Computed values

- K2AgBi intermetallic [Cmcm, orthorhombic]: hybrid DFT (HSE06) calculated direct gap E_g^dir 1.48 eV, volumetric mass density 4.48 g/cc, decomposition energy ΔE_d (compound minus competing phases) -27 meV/atom
- ordered Sc0.5In0.5N [R3m, rhombohedral]: PET-OMat-S (machine-learned potential) elastic stiffness constant C44 36.97 GPa, Poisson's ratio (Voigt–Reuss–Hill average) 0.334, speed of sound (longitudinal, polycrystalline) 6.131 km s⁻¹, shear sound speed (polycrystalline) 3.064 km s⁻¹, Debye temperature from elastic wave velocities 411.7 K
- CaLuPd6Ge (calcium lutetium palladium germanide) [R3m, rhombohedral]: DFT (r2SCAN) volumetric mass density 9.65 g/cc, decomposition energy ΔE_d (compound minus competing phases) 44 meV/atom, atomization energy per atom 4.63 eV/atom, density of states at the Fermi level 0.24 per eV per atom
- YPtP [P-6m2]: PBEsol with the coupling to phonons electronic specific heat coefficient γ 4.05 mJ/(mol K²)
- marcasite-type OsP2: DFT-PBE volumetric mass density 9.34 g/cc, decomposition energy ΔE_d (compound minus competing phases) -118 meV/atom, atomization energy per atom 5.66 eV/atom [experiment: density = 9.531 g/cm³ (300 K)]
- body-centered tetragonal In: DFT (r2SCAN) near-Fermi-level density of states (DOS, window half-width ≈ 0.2 eV) 0.422 states/eV per atom, avg. Fermi velocity v_F 15.78 10⁵ m/s, polarization-averaged intraband plasma energy 10.85 eV, in-plane Drude plasma frequency 11.06 eV, free-carrier plasma energy in the c direction 10.42 eV, orientationally averaged ρλ figure of merit 7.094 10⁻¹⁶ Ω m² [experiment: plasma energy = 10.9 eV (unrestricted Drude plus two-Lorentz fit)]
- Hf3Se4Te2 [P-3m1], S substituting for Te, 1 in 8: PBE+D3(BJ) substitution energy -1.3 eV
- WMo2S4Se2 [Cm], sheet, 1 layer: PBE+D3(BJ) cleavage energy 0.5 J m-2
- zinc-blende ZnO, under 12 GPa: DFT-PBEsol volume 11 A^3/atom [experiment: ZnO (P63mc) at ambient pressure: volume = 11.80 Å³/atom (diffraction)]
- ordered Sn0.5Ge0.25Si0.25 [P-4m2, tetragonal]: GFN1-xTB (tight binding) lowest optical phonon frequency at Γ (imaginary shown as negative) 19.31 cm-1
- calcite-type InBO3: GLLB-SC calculated minimum direct band gap 5.747 eV
- BiF3 [Fm-3m]: DFT (r2SCAN) volume 12 A^3/atom [experiment: volume = 12.09 Å³/atom (295 K, diffraction)]
- CoBrCl [I212121]: r2SCAN+U+rVV10 net spin moment 0.0 μ_B/atom
- Tl3CoCl5 (thallium cobalt chloride) [P2221, orthorhombic]: r2SCAN+U volumetric mass density 5.63 g/cc, decomposition energy ΔE_d (compound minus competing phases) 39 meV/atom
- MgBe5N4 (magnesium beryllium nitride) [R3m, rhombohedral]: HSEsol calculated direct gap E_g^dir 4.94 eV, volumetric mass density 2.94 g/cc, decomposition energy ΔE_d (compound minus competing phases) 66 meV/atom
- Fe6PtAl intermetallic [R-3m, rhombohedral]: DFT (r2SCAN) maximum atomic magnetic moment μ_max 2.97 Bohr magnetons, saturation magnetization 1.92 T, unsigned degree of spin polarisation at E_F 37 %, FM stabilisation energy against the most favourable competing order 214 meV per magnetic atom
- Hf3Cu10Al3 [Pm-3m]: DFT (r2SCAN) volumetric mass density 9.31 g/cc, atomization energy per atom 4.50 eV/atom, density of states at the Fermi level 0.469 per eV per atom
- CaCuSb (calcium copper antimonide) [P63/mmc, hexagonal]: DFT (LDA) enthalpy of formation -0.7 eV/atom
- rock-salt MgS [Fm-3m], at 10 GPa: revTPSS volume 16 A^3/atom [experiment: MgS (Fm-3m) at ambient pressure: volume = 17.61 Å³/atom (diffraction)]
- BiB3O6 [Pca21]: hybrid DFT (HSE06) net spin moment 0.0 μ_B/atom
- Bi7CdO6Cl11 [P-1, triclinic]: DFT (r2SCAN) volumetric mass density 6.14 g/cc, decomposition energy ΔE_d (compound minus competing phases) 44 meV/atom, atomization energy per atom 3.26 eV/atom
- CsMnCl3 (cesium manganese chloride) [R-3m, rhombohedral]: r2SCAN+rVV10 volumetric mass density 3.62 g/cc, decomposition energy ΔE_d (compound minus competing phases) -29 meV/atom, atomization energy per atom 3.67 eV/atom [experiment: density = 3.49 g/cm³ (CsMnCl3 I (rhombohedral, 9-layer), X-ray density)]
- BaAlF5 (barium aluminum fluoride) [P212121, orthorhombic]: DFT (r2SCAN) volumetric mass density 4.59 g/cc, decomposition energy ΔE_d (compound minus competing phases) -6 meV/atom, atomization energy per atom 5.50 eV/atom [experiment: density = 4.53 g/cm³ (α, orthorhombic, powder)]
- orthorhombic CaVO3 [Pnma], bands: r2scan, kelvin: 600: r2SCAN+DMFT on the frontier bands at 600 K, paramagnetic paramagnetic gap from DMFT on the frontier bands 0.0 eV
- chalcopyrite AgFeSe2: r2SCAN+rVV10 calculated direct gap E_g^dir 0.94 eV
- ScWTcOs intermetallic [P4/nmm, tetragonal]: DFT (r2SCAN) ρ(300 K) 8 micro-ohm cm
- K2Th2P3F [R-3m, rhombohedral]: DFT (r2SCAN) electronic dielectric constant 7.56, frequency of the lowest Γ-point optical mode 52 cm-1, highest phonon frequency at Γ with the non-analytical term correction 310 cm-1, lowest polar phonon frequency 101 cm-1, static birefringence Δn(0) 1.71
- hexagonal HfB2: PBEsol, at 300 K with vibrations PBEsol volume at room temperature including vibrational effects 9.83 A^3/atom [experiment: volume = 9.90 Å³/atom (diffraction)]
- ordered K0.75Na0.25H [R-3m, rhombohedral]: r2SCAN+rVV10 volumetric mass density 1.51 g/cc, decomposition energy ΔE_d (compound minus competing phases) 25 meV/atom, atomization energy per atom 1.94 eV/atom
- Ba3Ti3O6(BO3)2 [P31m, trigonal]: hybrid DFT (HSE06) calculated band gap 4.2 eV
- HfNb3B8 [P6/mmm]: DFT-PBEsol (remark: doubtful) mixing energy relative to HfB2 and NbB2 in the P6/mmm structure 2.208 meV/atom
- antiperovskite Mn3PtN [Pm-3m, cubic]: DFT (r2SCAN) maximum atomic magnetic moment μ_max 3.39 Bohr magnetons, saturation magnetization 0.00 T, unsigned degree of spin polarisation at E_F 0.0 %, FM stabilisation energy against the most favourable competing order -109 meV per magnetic atom